{"compound": "Zn(OH)2", "space_group": "P2_12_12_1, orthorhombic", "method": "HSE", "calculated minimum vertical gap between the valence and conduction bands [eV]": 4.93}
{"compound": "In6Se7", "space_group": "P2_1/m, monoclinic", "observed": "smallest direct gap 0.77 eV (300 K, microthermoreflectance), band gap 0.34 eV (monoclinic, In6Te7 type, indirect)", "method": "HSE", "calculated minimum vertical gap between the valence and conduction bands [eV]": 0.31, "calculated SOC-corrected band gap [eV]": 0.30, "calculated smallest direct gap including spin–orbit coupling (SOC) [eV]": 0.30}
{"compound": "C12H12CdI2N2", "space_group": "C2/c", "method": "HSE", "calculated minimum vertical gap between the valence and conduction bands [eV]": 2.99, "calculated SOC-corrected band gap [eV]": 2.99, "calculated smallest direct gap including spin–orbit coupling (SOC) [eV]": 2.99}
{"compound": "Tl3AsSe3", "space_group": "R3m", "observed": "band gap 1.3 eV", "method": "HSE", "calculated minimum vertical gap between the valence and conduction bands [eV]": 1.02}